formula & symmetry & system & theory & result & observed \\
\hline
potassium hexachlorotechnetate & - & (111)-cut slab, ≈11 Å thick, K → Cs substitution at the outermost K sites & DFT-r2SCAN & calculated band gap 0.00 eV & - \\
MnZnGa4O8 & F-43m & +2% biaxial strain in the (111) plane & DFT-HSE06 & net moment 0.36 μB/atom & - \\
InAs (110) [F-43m] with a Cu2GeS3 (010) [Cc] overlayer & - & - & r2SCAN+rVV10 with HSE06 band edges & valence offset (film less substrate) 0.261 eV; conduction offset (film less substrate) 1.20 eV & - \\
FeSc4Zn & C2/c & - & DFT-r2SCAN & log moment slope with log volume 0.92; hydrostatic bulk modulus 61.9 GPa & - \\
B1 barium telluride & - & under biaxial strain of +0.75% in the (001) plane & DFT-PBEsol & volume 42.6 Å³/atom & unstrained BaTe (Fm-3m): volume = 42.62 Å³/atom (diffraction) \\
B4Ru4Sc & I4_1/acd & - & DFT-r2SCAN & quadrupole coupling size (Ru) 68.8 MHz; highest NQR line (Ru) 19.1 MHz; field gradient Vzz (B) 0.46 ×10²¹ V/m²; field gradient's asymmetry (B) 0.92; quadrupole coupling size (B) 0.454 MHz; highest NQR line (B) 0.257 MHz & - \\
CrMnRh2 & Cmmm & - & DFT-r2SCAN & nearest neighbours (Cr–Rh) 2.65 Å; nearest neighbours (Mn–Rh) 2.65 Å & - \\
Cl6InMg2Tl & C2/c & - & r2SCAN+rVV10 & electrons per atom (filled shells, Cl 3p) 5.7; band centre from the valence band top (filled shells, Cl 3p) -2.93 eV & - \\
CrF5Sr & C2/c & - & r2SCAN+U & distance to the next valence band of its spin 0.10 eV & - \\
rutile manganese dioxide & - & under biaxial strain of +1.5% in the (001) plane & DFT-PBEsol & volume 9.2 Å³/atom & unstrained MnO2 (P42/mnm): volume = 9.24 Å³/atom (diffraction) \\
La3Sn7/AlGaN2 (10-10) & - & - & DFT-r2SCAN & interface energy 0.97 J/m² & - \\
C2GaV5 & Immm & - & DFT-r2SCAN & mean interband ε2 from 800 to 2500 nm 45 & - \\
bixbyite indium oxide & Ia-3 & carbon–germanium defect pair (C_{O}–Ge_{In}) & DFT-r2SCAN & binding energy (positive if they attract) (C_O(+2) + Ge_In(+1) → C_O–Ge_In(+3)) 0.95 eV & - \\
CaMnSiS4 & I222 & - & DFT-r2SCAN & largest atomic moment 4.20 μB; magnetisation 0.00 T; lead of parallel spins over the best other order -22 meV per magnetic atom & - \\
L12 Cu3Pt & - & - & DFT-HSE06 & density of states within about 0.2 eV of the Fermi level 0.285 states/eV per atom; mean Fermi velocity 8.385 10⁵ m/s & - \\
B3GaO9Sr3 & R-3 & - & DFT-HSE06 & calculated least direct gap 6.39 eV; calculated band gap with spin-orbit coupling 6.23 eV & - \\